Computed values

Calculations on ScZrFeRh intermetallic (P4mm) with r2SCAN yield an energy above hull (E_hull) of 120 meV/atom, a cohesive energy (E_coh) of 5.45 eV per atom, a Fermi-level density of states of 0.30 per eV per atom, a Sommerfeld parameter γ from the bare DOS at E_F of 2.84 mJ/(mol K²) and a crystal density of 7.45 g/cm^3. Calculations on cristobalite-like BPO₄ with PET-OMAD-S (machine-learned potential) yield a min. optical phonon freq. at Γ (imag. as negative) of 222.1 cm⁻¹, a mean coefficient of linear thermal expansion at T = 300 K of 3.570 ppm/K, a linear thermal expansion coefficient perpendicular to the c axis at 300 K of 5.705 ppm/K, a CTE ∥ c at 300 K of -0.699 ppm/K, an average Grüneisen parameter at 300 K of 0.266 and a molar heat capacity at constant pressure and 300 K of 80.16 J/(mol K). Experimentally, it has a linear thermal expansion coefficient of 9.4 10⁻⁶/K (powder, 298 to 1173 K, high-temperature X-ray diffraction), a linear thermal expansion coefficient of 12.9 10⁻⁶/K (powder, in the basal plane, 298 to 1173 K, high-temperature X-ray diffraction) and a linear thermal expansion coefficient of 2.1 10⁻⁶/K (powder, along c, 298 to 1173 K, high-temperature X-ray diffraction). With r2SCAN, we obtain for TiFeGe2 (P4/nmm) an energy above hull (E_hull) of 35 meV/atom, a cohesive energy (E_coh) of 4.63 eV per atom, a Fermi-level density of states of 0.44 per eV per atom, a Sommerfeld parameter γ from the bare DOS at E_F of 4.16 mJ/(mol K²) and a crystal density of 6.92 g/cm^3. With r2SCAN, we obtain for β-Sn (I4₁/amd) a superconducting energy gap of 0.53 meV, a relative variation of the superconducting energy gap Δ of 54 %, a London magnetic penetration depth of 29 nm, a superconducting coherence length of 310 nm, a phonon-enhanced Sommerfeld coefficient of 1.8 mJ/(K² mol of formula units) and a N_↑(E_F) + N_↓(E_F) of 0.44 per eV per atom. In experiments on it, the Sommerfeld coefficient is 1.75 mJ/(mol K²) (white). With r2SCAN+rVV10, we obtain for barium silver copper chloride (BaAgCu₂Cl₆) (P1̄) an energy above hull (E_hull) of 50 meV/atom, a cohesive energy (E_coh) of 3.52 eV per atom, a Fermi-level density of states of 0.40 per eV per atom, a Sommerfeld parameter γ from the bare DOS at E_F of 9.5 mJ/(mol K²) and a crystal density of 4.01 g/cm^3. With r2SCAN, we obtain for La₂IrPd₃Sn₄ intermetallic (P4̄m2) an energy above hull (E_hull) of 29 meV/atom, a cohesive energy (E_coh) of 4.83 eV per atom, a Fermi-level density of states of 0.54 per eV per atom, a Sommerfeld parameter γ from the bare DOS at E_F of 12.6 mJ/(mol K²), a crystal density of 9.32 g/cm^3 and a SOC-corrected formation energy of -0.794 eV per atom. Calculations on the (100) surface plane of lanthanum copper oxide (La₂Cu₂O₅) (Pbam) (8.1 Å thick film) with PBEsol+DMFT yield a Sommerfeld parameter γ of 6.300 mJ/(mol K²). With r2SCAN, we obtain for Nb₁₂Sn₃Bi intermetallic (Pmmm) an energy above hull (E_hull) of 0.0 meV/atom, a cohesive energy (E_coh) of 5.76 eV per atom, a Fermi-level density of states of 1.31 per eV per atom, a Sommerfeld parameter γ from the bare DOS at E_F of 49.3 mJ/(mol K²), a crystal density of 9.28 g/cm^3 and a SOC-corrected formation energy of -0.174 eV per atom.